Simulation summary

When SrCaInN in Cmcm, orthorhombic is calculated with r2SCAN+rVV10, from the optical spectrum, the plasma frequency ωp of the free electrons is 2.56 eV.
When Ba2PbFeO6 in P4mm, tetragonal is calculated with r²SCAN, the E_form is -2.03 eV/atom.
We ran GGA-PBEsol on BaRh2 in Fd-3m, cubic (in the unit cell of SrRh2) and found that its average DOS within approximately ±0.2 eV of the Fermi level is 1.231 states/eV per atom, its unscreened plasma energy averaged over polarisation directions is 3.969 eV and its direction-averaged ρλ is 9.214 10⁻¹⁶ Ω m².
When Li2CuMnBr6 in P1, triclinic is calculated with r2SCAN+U, the E_form is -1.16 eV/atom.
When NaCa2Ir3O9 in Cmcm is calculated with r²SCAN, the volumetric mass density is 8.11 g/cm3, the ΔE vs. competing phases is 7 meV/atom, the cohesion energy is 5.16 eV/atom and the DOS(EF) is 0.22 per eV per atom.
When Cs7Cu2Cl11 in P-1, triclinic is calculated with r2SCAN+rVV10 (remark: the magnetic order is undecided), the largest atomic magnetic moment is 0.57 μB, the spontaneous magnetization is 0.04 T and the min(E_non-FM) − EFM is 0.0 meV per magnetic atom.
We ran r2SCAN+rVV10 on half-Heusler ScPdSb in F-43m and found that its net magnetic moment μ is 0.00 μ_B/atom.
When Na3AuO2 in Fmmm, orthorhombic is calculated with r²SCAN, the volumetric mass density is 4.60 g/cm3, the ΔE vs. competing phases is 39 meV/atom and the cohesion energy is 3.22 eV/atom.
When Fe5TiS8 in R-3m, rhombohedral is calculated with r²SCAN, the theoretical band gap Eg is 0.00 eV.
When NpSn2 in Cmmm is calculated with r²SCAN, the largest atomic magnetic moment is 3.76 μB, the spontaneous magnetization is 0.00 T, the magnitude of the spin polarization at the Fermi level is 0.0 % and the min(E_non-FM) − EFM is -42 meV per magnetic atom.
We ran HSE on HInO2 in Pmn2_1, orthorhombic and found that its theoretical band gap Eg is 3.72 eV. Experimentally, it has an optical gap of 3.7 eV (at an unstated temperature, by diffuse reflectance, on a powder).
When rock-salt titanium carbide in Fm-3m, cubic is calculated with PET-OMAD-S (machine-learned potential), the E_form is -0.93 eV/atom. As measured, it has a formation enthalpy of -184.1 kJ/mol (298.15 K, oxygen bomb calorimetry).